Task: estimate the r²SCAN result for Al2GeC2 (P-3m1).
Answer: V/N 13 Å^3/atom

Task: estimate the r²SCAN result for Ba2Si (Pnma, #62).
Answer: V/N 39 Å^3/atom

Q: What does r2SCAN+rVV10 give for Sr4OBr6 (P63mc, #186)?
A: The V/N is 29 Å^3/atom.

As measured, ZnS (F-43m) has a volume of 19.84 Å³/atom (diffraction).
Task: estimate the PET-OMAD-S (machine-learned potential) result for zinc blende ZnS (F-43m, #216).
Answer: V/N 19 Å^3/atom

Task: estimate the r2SCAN+rVV10 result for UON (R-3m, #166).
Answer: V/N 13 Å^3/atom

Task: estimate the rev-vdW-DF2 result for Mg3CdSe4 (P-43m).
Answer: V/N 28 Å^3/atom

Task: estimate the PBEsol result for MgHgSe10 (C2/m, #12).
Answer: V/N 24 Å^3/atom

Q: What does r²SCAN give for Pb3BrF5 (R3m, #160)?
A: The V/N is 19 Å^3/atom.

Task: estimate the r²SCAN result for marcasite-type FeP2 (Pnnm, #58).
Answer: V/N 13 Å^3/atom

Task: estimate the vdW-DF3-opt2 result for AuIrS2 (R-3m, #166).
Answer: V/N 19 Å^3/atom

When MnTiO3 (R-3) is measured, the volume is 10.89 Å³/atom (diffraction).
Q: What does PBE+U give for MnTiO3-II?
A: The V/N is 11 Å^3/atom.

Task: estimate the r2SCAN+rVV10 result for ZnC2PH6F (P21/c, #14).
Answer: V/N 10 Å^3/atom

In the lab, SnSe (Fm-3m) shows a volume of 27.27 Å³/atom (diffraction).
Q: What does r2SCAN+rVV10 give for SnSe (Cmc21)?
A: The V/N is 27 Å^3/atom.

Q: What does PBEsol give for AlIn3Sb4 (P-43m)?
A: The V/N is 33 Å^3/atom.

Task: estimate the r²SCAN result for rock-salt BaO (Fm-3m) (at 3 GPa).
Answer: V/N 21 Å^3/atom

Q: What does r2SCAN+U+rVV10 give for InCrCl3 (Cc)?
A: The V/N is 25 Å^3/atom.

Q: What does GFN1-xTB (tight binding) give for Sn2GeSi5 (P1, #1)?
A: The V/N is 24 Å^3/atom.

Q: What does PBEsol give for LiCaF3 (Pm-3m, #221)?
A: The V/N is 10 Å^3/atom.

When UB2O6 (C2) is measured, the volume is 12.88 Å³/atom (296 K, diffraction).
Q: What does r2SCAN+rVV10 give for UB2O6 (C2, #5)?
A: The V/N is 12 Å^3/atom.

Q: What does PBEsol give for ScIn2N3 (Cmc21)?
A: The V/N is 15 Å^3/atom.

Task: estimate the r²SCAN result for ZrRhAs (Pnma).
Answer: V/N 16 Å^3/atom

Q: What does r²SCAN give for YbCoH3 (Pm-3m)?
A: The V/N is 9 Å^3/atom.

Q: What does r²SCAN give for SrOs2P2 (I4/mmm, #139)?
A: The V/N is 19 Å^3/atom.

Task: estimate the r²SCAN result for MnBe2B2 (Immm, #71) (spin-unpolarized).
Answer: V/N 8 Å^3/atom